First-principles data

CuAu3Ga3AlTe8 (P2) by r²SCAN+rVV10 -> LTC in the direction of easiest heat flow at room temperature from the phonon Boltzmann equation at the r2SCAN level 0.92 W m⁻¹ K⁻¹
Na(110) [Im-3m] on LaRhO3(110) [Pnma] by r²SCAN+rVV10 (remark: this method failed a lab check: work of separation) -> work of separation W_sep 1.88 J/m²
CuSn2TeS3 (R-3m) by r²SCAN+rVV10 -> shortest Cu–S distance 2.25 Å, shortest Sn–S distance 2.60 Å, shortest Sn–Te distance 2.90 Å
zinc-blende ZnS, aluminum–chlorine defect pair (Al(Zn)–Cl(S)) by HSE06 (remark: Al_Zn–Cl_S(+2) is lower with its parts further apart) -> association energy (positive if bound) for Al(Zn)• + Cl(S)• ⇌ (Al(Zn)–Cl(S))•• -0.68 eV
AgMgVO4 (Pnma), V vacancy by r²SCAN with HSE06 band edges (remark: further charges may be stable) -> zero-phonon line energy E_ZPL for capture of an electron by the defect with charge -1 1.99 eV, relaxation energy for electron capture in charge state -1 0.44 eV, average phonon energy for electron capture in charge state -1 52 meV, lower bound to the Huang-Rhys S factor for electron capture at a centre in charge state -1 8.4
Ba3CdTa2O9 (P-3m1), oxygen vacancy (V(O)), 6i, frac. coords. 0.18 0.82 0.69, growth conditions minimizing the defect's E_form by r²SCAN with HSE06 band edges (remark: further charges may be stable) -> defect formation energy ΔHD,q (q = +2, EF = EV) -4.80 eV, defect formation energy ΔHD,q (q = +1, EF = EV) -1.34 eV, defect formation energy ΔHD,q (q = 0, EF = EV) 2.00 eV, defect formation energy ΔHD,q (q = -1, EF = EV) 7.18 eV
cubic BaZrO3 (Pm-3m), (210) surface, ending in BaO over ZrO2, from the bulk band edges by HSE06 -> E_vac − E_CBM 0.48 eV
Ag3AsO4 (P-43n), at p = 8 GPa by PBEsol -> calculated band gap 0.00 eV [observed: Ag3AsO4 (P-43n): optical gap = 1.55 eV (from a Tauc plot for direct transitions, at an unstated temperature, by diffuse reflectance, on a powder)]
Ni2O(PO4) (Pnma) by r2SCAN -> calculated band gap 0.00 eV
Zn2Cd2STe3 (C2) by PBEsol+D3 -> enthalpy of formation -0.36 eV per atom
ZnSc2O4 (Fd-3m), scandium antisite on the zinc site (Sc(Zn)), in the growth regime where the defect forms most readily by r²SCAN with HSE06 band edges (remark: further charges may be stable) -> defect formation energy ΔHD,q (q = +1, EF = EV) -2.94 eV, defect formation energy ΔHD,q (q = 0, EF = EV) 1.91 eV
SnO2-ended BaSnO3(001) (cubic perovskite type)/Bi(0001) interface by r²SCAN+rVV10 (remark: this method failed a lab check: a work of adhesion's change between two substrates) -> work of separation W_sep 0.74 J/m², Young's contact angle 0 deg